First-principles data

K2SnAs2S6 (space group P-3)
functional: HSE06
theoretical E_g^dir: 2.11 eV

GePBr7 (space group R3m)
functional: HSE06
theoretical E_g^dir: 2.90 eV

Li5AuO4 (space group C2/m)
functional: HSE06
theoretical E_g^dir: 3.78 eV

Li2ZnB2O5 (space group Cm)
functional: HSE06
theoretical E_g^dir: 5.89 eV

LuCl3 (space group P6_3/m)
functional: r2SCAN+rVV10
theoretical E_g^dir: 4.34 eV

ScInSb2O8 (space group C2/c)
functional: HSE06
theoretical E_g^dir: 3.96 eV

Li2BaTiS4 (space group I-42m)
functional: HSE06
theoretical E_g^dir: 3.18 eV

Ag3SbS4 (space group I-42m)
functional: r2SCAN+rVV10
theoretical E_g^dir: 0.45 eV

CaCdSn2O6 (space group R3)
functional: HSE06
theoretical E_g^dir: 3.64 eV
ρ: 6.12 g/cc
energy above the convex hull of competing phases: -1 meV per atom

RbLi(NO3)2 (space group C2)
functional: HSE06
theoretical E_g^dir: 5.54 eV

RaCaSbH (space group P4/nmm)
functional: HSE06
theoretical E_g^dir: 1.25 eV

alpha-TiNBr (space group Pmmn)
functional: HSE06
theoretical E_g^dir: 1.57 eV

titanite-type CaSi2O5
functional: HSE06
theoretical E_g^dir: 7.18 eV
ρ: 3.64 g/cc
energy above the convex hull of competing phases: 89 meV per atom

Cu2Th3P2O4 (space group R-3m)
functional: r2SCAN
theoretical E_g^dir: 1.05 eV

full-Heusler CsK2Sb
functional: HSE06
theoretical E_g^dir: 1.56 eV
ρ: 3.39 g/cc
energy above the convex hull of competing phases: -5 meV per atom
experiment: band gap 1.0 eV (cubic, p-type photocathode)

LaTiN2F (space group Cc)
functional: r2SCANh
theoretical E_g^dir: 2.49 eV
ρ: 5.99 g/cc
energy above the convex hull of competing phases: 53 meV per atom

NaTlRe2O8 (space group P-3m1)
functional: r2SCAN+rVV10
theoretical E_g^dir: 4.13 eV

PbMnTeO6 (space group P312)
functional: r2SCAN+U
theoretical E_g^dir: 2.13 eV

K2PtCl4 (space group P4/mmm)
functional: PBE
theoretical E_g^dir: 1.86 eV

MgZnS2 (space group Pna2_1)
functional: HSE06
theoretical E_g^dir: 4.08 eV

Co2Cr3O12 (space group P622), without spin polarization
functional: r2SCAN+U
theoretical E_g^dir: 0.59 eV

KPdF3 (space group Pnma)
functional: HSE06
theoretical E_g^dir: 3.93 eV
ρ: 4.33 g/cc
experiment: density 4.4 g/cm³ (orthorhombic, GdFeO3 type, calculated from X-ray cell)

BaSe3 (space group P-42_1m)
functional: HSE06
theoretical E_g^dir: 1.99 eV
experiment: smallest direct gap 1.7 eV (powder, optical absorption edge)

NaZnP (space group P4/nmm)
functional: HSEsol
theoretical E_g^dir: 1.67 eV
ρ: 3.59 g/cc
energy above the convex hull of competing phases: -98 meV per atom

ZnSc2S4 (space group Fd-3m)
functional: HSE06
theoretical E_g^dir: 1.59 eV
ρ: 3.25 g/cc
experiment: band gap 2.1 eV (powder, 300 K, optical)

Cs2S2 (space group P-62m)
functional: HSE06
theoretical E_g^dir: 2.72 eV

BaSrMg4N4 (space group P-3m1)
functional: HSE06
theoretical E_g^dir: 2.18 eV

AlF3·H2O (space group Cm)
functional: HSE06
theoretical E_g^dir: 8.92 eV

NaTl2F4 (space group C2/m)
functional: HSE06
theoretical E_g^dir: 3.94 eV

LiBiHf2O6 (space group Pmc2_1)
functional: HSE06
theoretical E_g^dir: 4.88 eV

NiS2 (space group C2/m)
functional: PBE
theoretical E_g^dir: 0.31 eV

BiTaO4 (space group C2/c)
functional: HSE06
theoretical E_g^dir: 4.16 eV
theoretical SOC-corrected band gap: 3.80 eV
ρ: 9.03 g/cc
energy above the convex hull of competing phases: 8 meV per atom
experiment: BiTaO4 (phase not stated): band gap 2.6 eV, density 9.149 g/cm³ (from XRD lattice parameters); BiTaO4 (P-1): band gap 3.06 eV (powder, UV-vis diffuse reflectance)